First-principles data

formula; space group; system; theory; remark; result; experimental value
bonshtedtite (sodium iron carbonophosphate); -; -; r²SCAN+U; -; magnetic moment 0.00 μB/atom; -
lanthanum magnesium silicide (LaMg2Si2); P4/mmm; -; phonons alone in r²SCAN, at 300 K; -; mean free path of electrons at 300 K in r2SCAN 11.8 nm; -
Y2PBr2; P-3m1; -; rev-vdW-DF2; -; volume 26.7 Å³/atom; -
iridium silicide (Ir3Si); Pm-3m; -; MACE-MPA-0 (machine-learned potential); without LO-TO splitting; highest zone-center phonon 160 cm-1; -
Ca2ZnP2; Cmc21; -; r2SCAN; -; calculated band gap 1.30 eV; -
BeZnSTe; R3m; -; HSEsol; -; calculated smallest direct gap 1.706 eV; -
TaW3 intermetallic; Pm-3m; -; PBEsol; doubtful: the cell is unstable against strain in DFT; "elastic constant C11 -24.25 GPa; elastic constant C12 423.3 GPa; elastic constant C44 -175.5 GPa"; -
tricesium phosphate; Pnma; -; r2SCAN; -; magnetic moment 0.00 μB/atom; -
NaAcSiSe4; Ama2; H(i) center; r²SCAN, against HSE06's band edges; -; "defect's donor level, below the conduction-band bottom 1.34 eV; defect's acceptor level, above the valence-band top 1.65 eV; defect's deepest level, from the nearer band edge 1.34 eV; formation energy of interstitial H⁺ at the valence-band top, from H2 gas 0.31 eV"; -
titanium niobium telluride (Ti4NbTe4); I4/m; -; r2SCAN; -; volume 21.9 Å³/atom; -
lithium mercury oxide (Li2HgO2); I4/mmm; -; r2SCAN; -; volume 11.6 Å³/atom; -
PdTe2; P-3m1; at 2 GPa; r2SCAN; -; "density of states within about 0.2 eV of the Fermi level 0.464 states/eV per atom; mean Fermi velocity 6.818 10⁵ m/s; Drude plasma energy (mean over directions) 5.667 eV; Drude plasma energy (in the basal plane) 5.822 eV; Drude plasma energy (along c) 5.342 eV; resistivity times mean free path, ρλ (mean over directions) 13.29 10⁻¹⁶ Ω m²"; "PdTe2 (P-3m1) at ambient pressure: plasma energy = 4.5 eV (in the basal plane, 10 K, infrared reflectivity); PdTe2 (P-3m1): plasma energy = 4.5 eV (roughly, in the basal plane, at a low temperature, from the optical conductivity's spectral weight, on a single crystal)"
HgF2; Fm-3m; -; PBEsol; -; "lattice constant a 5.548 Å; density 9.279 g/cm³; mean distance to the nearest neighbour 2.402 Å"; a = 5.54 Å (fluorite type)
lithium gallium germanide (LiGaGe); P63mc; -; PBEsol; -; "lattice constant a 4.172 Å; lattice constant c 6.733 Å; density 4.886 g/cm³; mean distance to the nearest neighbour 2.591 Å"; a = 4.17, c = 6.78 Å (hexagonal, X-ray diffraction), density = 4.84 g/cm³ (hexagonal, from lattice constants)
Ti2Cd intermetallic; I4/mmm; -; PBEsol; -; "resistivity from phonons at 300 K (in the basal plane) 36.16 μΩ cm; resistivity from phonons at 300 K (along c) 37.40 μΩ cm; electron-phonon coupling constant λ 0.417; electrons' mean free path at 300 K 6.641 nm"; -
cadmium indium bromide (CdInBr3); Pm-3m; gap: HSE06, wavelength: 589, thickness: 500; an independent-particle absorption spectrum (r²SCAN, shifted to HSE06's gap); -; "calculated height of the onset of absorption above the band gap 0.75 eV; refractive index at 589 nm 2.21; birefringence at 589 nm 0.000"; -
La2Sb3Te; P4mm; -; r2SCAN; -; calculated band gap 0.00 eV; -
AgSbP2Se6; P-31c; -; r2SCAN; -; magnetic moment 0.00 μB/atom; -
silver copper bromide (AgCuBr2); I-42d; -; r²SCAN+rVV10; -; formation energy -0.33 eV/atom; -
thorium manganese copper germanide (ThMnCuGe2); I-4m2; -; r2SCAN; -; calculated band gap 0.00 eV; -
2H-silicon carbide; P63mc; -; PET-MAD-S 1.6 (machine-learned potential); -; volume 10.4 Å³/atom; volume = 10.34 Å³/atom (diffraction)
potassium copper fluoride (K4Cu3F8); I4/mmm; -; r2SCAN; -; formation energy -2.29 eV/atom; -
galena (PbS); Fm-3m; -1.5% biaxial strain in the (111) plane; PET-MAD-S 1.6 (machine-learned potential); -; volume 26.4 Å³/atom; unstrained PbS (Fm-3m): volume = 26.15 Å³/atom (diffraction)
ScHf2Ti5N8; I4/mmm; wavelength: 633, thickness: 10; PBEsol; -; contrast of the reflectance between polarisations at 633 nm 7 points; -
arsenopyrite-type RuSbTe; P21/c; -; r2SCAN; -; "density 8.70 g/cm³; cohesive energy 4.06 eV/atom"; density = 8.87 g/cm³ (arsenopyrite type, 298 K, X-ray density)
thallium gallium fluoride (Tl3GaF6); R-3; -; r²SCAN+rVV10; -; "density 7.64 g/cm³; cohesive energy 3.92 eV/atom"; -
AgHg2AuO4; P-1; -; vdW-DF3-opt2; -; magnetic moment 0.00 μB/atom; -
SrRh3Zn2 intermetallic; P6/mmm; -; r2SCAN; -; magnetic moment 0.00 μB/atom; -
sodium hafnium rhenium hydride (NaHfReH6); F-43m; -; r²SCAN+rVV10; -; calculated band gap 2.68 eV; -
Cs3Sn2Br9; P3m1; -; DD-r²SCANH with spin-orbit coupling; -; excess of the least direct gap over the band gap by DD-r2SCANH 0.14 eV; -
ordered Mg0.5Hg0.5S; P-4m2; +2% biaxial strain in the (001) plane; PBEsol; -; volume 24.1 Å³/atom; -
barium thorate; I4/mcm; -; HSE06; -; "calculated least direct gap 5.06 eV; density 7.59 g/cm³; energy above competing phases 36 meV/atom"; BaThO3 (cubic perovskite, Pm-3m): density = 7.63 g/cm³ (theoretical density)